Computed values

According to r2SCAN meta-GGA, Pt3Sb2S2 (#199) has a volume of 20.6 Å³/atom.

At the HSE06 hybrid DFT level, Sn3Ge2Si3 (P3m1) (at 1 GPa) shows a volume of 25.6 Å³/atom.

At the DFT (PBEsol) level, ordered Ta2.5Nb0.5S4 (#6) (pressurized to 3 GPa) shows a volume of 18.2 Å³/atom.

According to r2SCAN meta-GGA, CuAl (#51) has a volume of 13.0 Å³/atom. In experiments on CuAl (C2/m), the volume is 14.03 Å³/atom (diffraction).

At the r2SCAN meta-GGA level, Ba3AgSi2O8 (#12) shows a volume of 15.1 Å³/atom.

At the DFT (PBEsol) level, Ti3TaIn2 (P4/mmm) (at 2.5 GPa) shows a volume of 17.7 Å³/atom.

According to r2SCAN meta-GGA, Y2Ta2C3 (#12) has a volume of 15.6 Å³/atom.

At the r2SCAN meta-GGA level, Sc6Ge2SbSe3 (#12) shows a volume of 21.6 Å³/atom.